Compound  Space group  Theory  Result  experiment
hexagonal Zr2Ti3Sn4  P63/mcm, #193  DFT-PBE  D_calc 7.17 g/cc; E_hull (compound itself excluded from the hull) 33 meV atom⁻¹; cohesion energy 4.97 eV atom⁻¹; DOS(E_F) 0.63 per eV per atom  -
A15 Zr3Sn  Pm-3n, #223  DFT-r2SCAN  D_calc 7.282 g/cc; average nearest-neighbor distance 2.901 angstrom; a-axis length 5.635 angstrom; ⟨d_NN⟩ (Zr site, 14-fold coordination) 3.275 angstrom  a = 5.63 Å (diffraction)
monoclinic NO3I  P21, #4  r²SCAN+D4  D_calc 3.46 g/cc; E_hull (compound itself excluded from the hull) 97 meV atom⁻¹  -
CsTbS2  R-3m  DFT-PBE  D_calc 4.97 g/cc; E_hull (compound itself excluded from the hull) -150 meV atom⁻¹  -
orthorhombic Cs5GdO4  Pbca, #61  DFT-r2SCAN  D_calc 5.10 g/cc; E_hull (compound itself excluded from the hull) 42 meV atom⁻¹; cohesion energy 3.63 eV atom⁻¹  -
La2I5  P21/m  r²SCAN+rVV10  D_calc 5.41 g/cc; E_hull (compound itself excluded from the hull) -6 meV atom⁻¹; cohesion energy 3.97 eV atom⁻¹  -
rhombohedral GaMoO3  R-3, #148  DFT-r2SCAN  D_calc 6.78 g/cc; E_hull (compound itself excluded from the hull) 87 meV atom⁻¹; cohesion energy 5.31 eV atom⁻¹  -
BaZn(BF4)F3  P21  r²SCAN+rVV10  D_calc 4.57 g/cc; E_hull (compound itself excluded from the hull) 61 meV atom⁻¹; cohesion energy 4.96 eV atom⁻¹  -
YMnO3  P63cm  DFT-r2SCAN  D_calc 5.16 g/cc; E_hull (compound itself excluded from the hull) -29 meV atom⁻¹; cohesion energy 6.21 eV atom⁻¹  density 5.14 g/cm³ (hexagonal, single crystal)
orthorhombic MnTi2O5  Cmcm, #63  DFT-PBE  D_calc 4.01 g/cc; E_hull (compound itself excluded from the hull) 4 meV atom⁻¹; cohesion energy 6.40 eV atom⁻¹  -
Co9O10  P2  r²SCAN+U  D_calc 4.88 g/cc; E_hull (compound itself excluded from the hull) 110 meV atom⁻¹  -
NaCoNiAs2  I-4m2  DFT-r2SCAN  D_calc 5.96 g/cc; cohesion energy 3.59 eV atom⁻¹; DOS(E_F) 0.52 per eV per atom  -